Simulation summary

crystal, space group, case, theory, result, measured
Zr2Se, P63/mmc, +0.5% biaxial strain in the (11-20) plane, PET-MAD-S 1.6 (machine-learned potential), V/N 22.2 Å3/atom, unstrained Zr2Se (Pnnm): volume 19.98 Å³/atom (diffraction)
C18H22N8O2S2, P-1, -, r2SCAN+rVV10, formation energy -0.12 eV per atom, -
MgNi₂Zn, "Fm3̄m, no. 225", -, r2SCAN, CIE L* 81; CIELAB a* -3; CIELAB yellow-blue coordinate b* 20; CIELAB chroma C* 20, -
Sr₂Cu₃InSn₄, "P4̄m2, no. 115", -, r2SCAN, zz component of the Sr electric-field-gradient tensor in its principal axis system 2.64 ×10²¹ V/m²; η_Q(Sr) 0.51; Sr NQCC (absolute value) 19.5 MHz; Sr NQR frequency ν_NQR (highest line) 3.17 MHz; zz component of the In electric-field-gradient tensor in its principal axis system -6.02 ×10²¹ V/m²; η_Q(In) 0.00, -
BaCuScTe₂Se, "Cmcm, no. 63", Ba-site vacancy, HSE06, trap level E_t − E_v (0/-1) 0.01 eV; trap depth E_c − E_t (0/-1) 1.00 eV; trap level E_t − E_v (-1/-2) 0.06 eV; trap depth E_c − E_t (-1/-2) 0.96 eV, -
Pt₂AlSi, "P4mm, no. 99", -, r2SCAN, wavelength of the reflectance dip 610 nm; reflectance at the local minimum of the reflection spectrum 41 %, -
Y6SbP3Se2, C2/m, -, r2SCAN, Y 4d projected DOS at the Fermi level (states/eV per Y atom) 0.50; Sb 5s projected DOS at the Fermi level (states/eV per Sb atom) 0.002; Sb 5p projected DOS at the Fermi level (states/eV per Sb atom) 0.12; P 3p projected DOS at the Fermi level (states/eV per P atom) 0.066; Se 4p projected DOS at the Fermi level (states/eV per Se atom) 0.074, -
MgRhCuAu, "Pmmm, no. 47", -, r2SCAN, V/N 14.6 Å3/atom, -
Ba₄N₂IBr, "R3̄m, no. 166", -, r2SCAN with spin–orbit coupling, spin splitting ΔE_VB 0.00 meV; valence-band linear Rashba/Dresselhaus spin-splitting coefficient 0.00 eV Å; energy separation of the spin-split conduction bands 0.00 meV; CB spin-splitting coefficient α 0.00 eV Å, -
NbVRhPt, "Pmmm, no. 47", -, r2SCAN, Nb 4d projected DOS at the Fermi level (states/eV per Nb atom) 0.73; V 3d projected DOS at the Fermi level (states/eV per V atom) 1.03; Rh 4d projected DOS at the Fermi level (states/eV per Rh atom) 0.31; Pt 5d projected DOS at the Fermi level (states/eV per Pt atom) 0.20, -
Tl3CuCd2F9, C2/m, -, r2SCAN, magnitude of the Cu spin magnetic moment with spin-orbit coupling 0.77 μ_B; total spin moment M_spin with spin–orbit coupling (SOC) 1.00 μB per formula unit, -
NaLi₃ZrSe₄, "P4̄3m, no. 215", -, WC, V/N 27.9 Å3/atom, -